r²SCAN gives TiTaReIn (space group P4/nmm, #129) a formation energy of -0.28 eV per atom.

r2SCAN+U shifted to the HSE06 gap predicts that Fe4(PO4)3 (space group C2/c) has a calculated absorption onset relative to the band gap of 0.02 eV, an energy at which direct absorption first reaches 10 per micrometre of 0.94 eV and a direct optical absorption coefficient α at λ = 589 nm of 0.052 per μm.

HSE predicts that Sc₂Fe₃Ir (space group R-3m, #166) (remark: doubtful) has a V/N of 15.8 Å3/atom.

r²SCAN gives GaIn₄AsP₄ (space group R3m, #160) a V/N of 25.1 Å3/atom.

r²SCAN predicts that Sc6S5 (space group C2/m) has a V/N of 18.7 Å3/atom.

r²SCAN predicts that lithium perchlorate (LiClO₄) (space group Pnma, #62) has a distance to the convex hull of 64 meV atom⁻¹, an energy of cohesion of 3.02 eV per atom and a calculated density of 2.50 g cm⁻³. When it is measured, the density is 2.428 g/cm³ (orthorhombic).

r²SCAN gives the Ga_Hg defect in BeHg₃Te₄ (space group P-43m, #215) (1 in every 12 substituted) (remark: doubtful) an energy of substitution of -0.04 eV.

r2SCAN+rVV10 predicts that BaCaSe₂ (space group P4/nmm, #129) has an average Bader charge of Ba of 1.41 e, an average Bader charge of Ca of 1.53 e and an average Bader charge of Se of -1.47 e.

r2SCAN+SOC gives Ni₂PdPt (space group P4/mmm, #123) a Ni orbital moment for magnetization along the c axis of 0.067 μ_B.

r²SCAN gives AgCuO₂ (space group C2/m, #12) a K_0 of 64 GPa. Experiment gives AgCuO2 (C2/m) a bulk modulus of 118.2 GPa (high-pressure X-ray powder diffraction to 36 GPa).

r²SCAN predicts that ScInS₂ (space group P6₃/mmc, #194) has a pressure coefficient of the band gap dE_g/dP of -46.8 meV/GPa, a calculated derivative of the band gap with respect to ln V of 2.43 eV, a calculated dE_g^dir/d ln V of 2.62 eV and a bulk modulus of elasticity of 51.9 GPa.

r²SCAN predicts that LaPt₂CuGa (space group I-4m2, #119) has a magnitude of e²qQ/h at the Cu site of 1.74 MHz, a highest zero-field quadrupole resonance frequency of the Cu nuclei of 0.868 MHz, an electric field gradient (EFG) V_zz at gallium nuclei of -2.03 ×10²¹ V/m², an electric field gradient asymmetry η at the gallium nucleus of 0.00, a magnitude of e²qQ/h at the Ga site of 8.41 MHz and a highest zero-field quadrupole resonance frequency of the Ga nuclei of 4.20 MHz.